Calculated properties

* cubic ordered Rb$_{0.875}$Na$_{0.125}$Si (Pa$\bar{3}$, no. 205): HSE06 hybrid DFT calculated bandgap 2.3 eV
* tetragonal V$_5$Mn$_4$Fe (P4/mmm, no. 123): r2SCAN meta-GGA net magnetic moment μ 0.2 μ_B/atom
* tetragonal Ba$_2$OsP$_2$ (I4/mmm, no. 139), 4 GPa: rSCAN net magnetic moment μ 0.1 μ_B/atom
* orthorhombic Rb$_2$LiPO$_4$ (Cmc2$_1$, no. 36), n-type carriers: r2SCAN+SOC Seebeck coefficient at 900 K and a carrier concentration of 1e+18 cm⁻³ -538 uV/K, Seebeck coefficient at 900 K and a carrier concentration of 1e+19 cm⁻³ -342 uV/K, Seebeck coefficient at 900 K and a carrier concentration of 1e+20 cm⁻³ -159 uV/K
* trigonal Bi$_6$Zn$_2$Te$_4$Se$_2$S$_5$ (P$\bar{3}$m1, no. 164), start: r²SCAN: G0W0 from r2SCAN smallest direct energy gap from single-shot GW with r²SCAN orbitals and eigenvalues 1.17 eV, difference between the direct and fundamental band gaps (G0W0 from r2SCAN) 0.00 eV
* monoclinic NbTcS$_4$ (Pm, no. 6): r2SCAN+rVV10 area-normalized exfoliation energy 22.9 meV Å⁻², per-atom exfoliation energy 68 meV per atom, monolayer ionization energy 6.02 eV, monolayer electron affinity 5.11 eV
* monoclinic La$_2$FeInO$_6$ (P2$_1$/c, no. 14): r2SCAN+U Néel temperature T$_N$ 13 K, magnetic transition temperature from mean-field theory (MFT) 31 K, Weiss constant θ -81 K, magnon bandwidth W 5.8 meV, maximum magnon propagation speed 3.6 km s⁻¹
* rhombohedral Hf$_2$AsTe$_2$ (R$\bar{3}$m, no. 166): r2SCAN+rVV10 unscreened free-electron (Drude) plasma energy 3.78 eV, minimum unscreened plasma energy over polarizations 1.67 eV, lowest plasmon energy 18.34 eV, α$_s$ (opaque sample) 58 %, light transmittance τ$_v$ of a 10 nm layer 36 %, hyperbolic bandwidth 0.63 eV
* tetragonal ordered HfRhCuIn$_{0.5}$Al$_{0.5}$ (P$\bar{4}$m2, no. 115): r2SCAN meta-GGA volume per atom 16 Å3/atom
* LaGdV2O8 (I-4m2): r2SCAN meta-GGA effective hole mass parallel to the ab plane 2.4 m_e, hole effective mass along c 4.6 m_e
* rhombohedral Ba$_2$NiTcO$_6$ (R$\bar{3}$m, no. 166): r2SCAN+U N$_v$ at 300 K 8e+20 cm⁻³, ΔE to next VB (same spin) 0.09 eV, energy spacing ΔE between the α- and β-spin valence-band tops 1.50 eV
* orthorhombic Au$_4$AgCu$_2$ (Pbam, no. 55), neutral antisite Cu on the Ag sublattice (Cu$_{\mathrm{Ag}}$), supercell of 28 atoms: DFT (PBEsol) DOS near E$_F$ (about ±0.4 eV) 0.310 states/eV per atom
* tetragonal SrAg$_2$O$_4$ (I4$_1$/a, no. 88): r2SCAN meta-GGA formation energy from the elements -1.1 eV per atom
* Pd3S (Cmcm): r2SCAN+SOC (remark: The undoped crystal's own electrons and holes change the coefficient by 10 μV/K or more up to 10²¹ per cm³ at 300 K, up to 10²¹ at 600 K and up to 10²¹ at 900 K, and the second set's often at heavier doping and lower temperature too. Those values, of which some even have their sign reversed, hang on the overlap, and on giving electrons and holes the same relaxation time. r2SCAN can close a real gap. HSE06 gives these bands no gap) intrinsic thermopower at 300 K 1 uV/K, intrinsic thermopower at 600 K -6 uV/K, intrinsic thermopower at 900 K -14 uV/K
* stannite-type Cu$_2$HgSiTe$_4$, P substituting for Si (P$_{\mathrm{Si}}$): HSE06 hybrid DFT ZPL for capture of a valence-band hole (initial charge state 0) 0.65 eV, relaxation energy E$_{rel}$ (hole capture, initial charge 0) 0.20 eV, average vibrational quantum for hole capture by a center of charge 0 13 meV
* orthorhombic SrMgPdGe$_2$ (F222, no. 22): r2SCAN meta-GGA DOS near E$_F$ (about ±0.4 eV) 0.370 states/eV per atom
* Li2ScInCl6 (R-3): r2SCAN+rVV10 E_above_hull 24 meV per atom, cohesion energy 3.83 eV per atom, volumetric mass density 2.49 g/cm3
* monoclinic TlFe$_2$S$_3$(100) surface (P2$_1$/m, no. 11), top layer S, then Tl, from the bulk band edges: HSE06 hybrid DFT surface electron affinity (EA) 3.6 eV
* hexagonal Y$_{10}$Bi$_3$Sb$_3$ (P$\bar{6}$2m, no. 189): r2SCAN+rVV10 unsigned quadrupole coupling constant (QCC) of Sb 90.9 MHz, max. NQR freq. (Sb) 26.8 MHz
* tetragonal CClN (I4mm, no. 107), 3 GPa: r2SCAN+rVV10 calculated direct gap E$_g$,dir 4.903 eV
* gray selenium: HSE06@PBE calculated bandgap 1.5 eV [lab value: band gap 1.8 eV (hexagonal selenium, quoted experimental value)]
* orthorhombic CuMnCrSe$_4$ (Imma, no. 74): r2SCAN meta-GGA elastic stiffness constant C$_{44}$ 32.9 GPa, elastic stiffness constant C$_{55}$ 32.8 GPa, elastic stiffness constant C$_{66}$ 25.5 GPa
* orthorhombic TaTiCN (Pmm2, no. 25): PET-OMat-S (machine-learned potential) frequency of the lowest Γ-point optical mode (negative values denote imaginary frequencies) 144.6 1/cm
* monoclinic Y$_2$Au$_5$F$_{21}$ (P2/c, no. 13): r2SCAN meta-GGA (remark: has imaginary modes) static dielectric constant κ 6
* cubic MgCuAgZn (F$\bar{4}$3m, no. 216): r2SCAN meta-GGA shortest Cu–Zn distance 2.70 angstrom, shortest Mg–Ag distance 2.70 angstrom, shortest Mg–Cu distance 2.70 angstrom
* tetragonal ordered Mg$_{0.5}$Hg$_{0.25}$Cd$_{0.25}$Se (I$\bar{4}$2m, no. 121), Mg vacancy (V$_{\mathrm{Mg}}$): r2SCAN+rVV10 with HSE06 band edges (remark: further charges may be stable) unpaired electron number in the q = +2 state 0.00, unpaired electron number in the q = 0 state 0.00, unpaired electron number in the q = -1 state 1, unpaired electron number in the q = -2 state 0.00
* Cu2Ag3Zn4 (C2/m): r2SCAN meta-GGA unscreened free-electron (Drude) plasma energy 7.61 eV, minimum unscreened plasma energy over polarizations 6.75 eV, lowest plasmon energy 10.02 eV, Q$_{LSP}$ (−ε′/ε″) at 633 nm 2.9, α$_s$ (opaque sample) 19 %, light transmittance τ$_v$ of a 10 nm layer 44 %
* triclinic Sr$_3$La$_2$Co$_4$FeO$_{15}$ (P1, no. 1): r2SCAN+U shortest Co–O distance 1.81 angstrom, shortest Fe–O distance 1.92 angstrom, shortest La–O distance 2.55 angstrom, shortest Sr–O distance 2.57 angstrom
* monoclinic Ca$_2$Pd$_3$O$_8$ (C2/m, no. 12), 600 K: r2SCAN meta-GGA median phonon MFP for thermal transport 30 nm, median group velocity v$_g$ of the heat carriers 3.1 km s⁻¹, median lifetime of heat-carrying phonons 8.0 ps
* tetragonal Na$_2$ZnV$_2$O$_7$ (P$\bar{4}$2$_1$m, no. 113): r2SCAN meta-GGA mean Na Bader volume 9.5 Å3, mean Zn Bader volume 10.6 Å3, mean V Bader volume 7.6 Å3, mean O Bader volume 18.2 Å3
* trigonal La$_9$Rh$_4$Ir$_2$ (P$\bar{3}$c1, no. 165), Ir-193 Mossbauer data: r2SCAN meta-GGA isomeric shift of iridium referred to Ir metal 3.40 mm/s
* monoclinic Cd$_2$ScTaO$_6$ (P2$_1$/c, no. 14): r2SCAN meta-GGA E_above_hull 0.0 meV per atom, cohesion energy 5.71 eV per atom, volumetric mass density 7.59 g/cm3, spin-orbit-corrected formation energy per atom -2.593 eV per atom